At the r²SCAN level, dichromium boride in C2/m, #12 (remark: metallic, and in good metals electrons carry most of the heat) shows a K/μ of 1.67, a longitudinal wave speed cL of 8.90 km s⁻¹, a transverse elastic wave velocity vt of 5.14 km s⁻¹, a mean sound velocity vm of 5.70 km s⁻¹, a ΘD of 806 K and an amorphous limit of the lattice thermal conductivity of 2.4 W/m-K. In the lab, Cr2B (Cr2B intermetallic, Fddd) shows a Debye temperature of 804 K (calorimetric, heat capacity).